DFT results

Crystal & System & Theory & Result & expt. \\
\hline
tetragonal silicon(IV) sulfide & - & r²SCAN & lattice constant a 5.543 Å; lattice constant c 8.696 Å; density 2.292 g/cm³; mean distance to the nearest neighbour 2.136 Å; shortest distance from Si to its first shell of neighbours 2.136 Å; longest distance from Si to its first shell of neighbours 2.136 Å & a = 5.42, c = 8.718 Å (X-ray diffraction); SiS2 (orthorhombic, Ibam): density = 2.02 g/cm³ \\
zircon lutetium vanadate & temperature: 300 & Boltzmann equation in the hybrid HSE06 & mean lattice thermal conductivity at 300 K by the Boltzmann equation in HSE06 6.39 W/(m K); lattice thermal conductivity in its worst direction at 300 K by the Boltzmann equation in HSE06 5.97 W/(m K); ratio of the best direction's lattice thermal conductivity to the worst's at 300 K by the Boltzmann equation in HSE06 1.21; mean width of the phonons, as a share of their frequency, at 300 K by the Boltzmann equation in HSE06 2.26 %; share of the lattice thermal conductivity that is tunnelling between modes at 300 K by the Boltzmann equation in HSE06 4.83 % & thermal conductivity = 9.77 W/(m K) (zircon type, along c) \\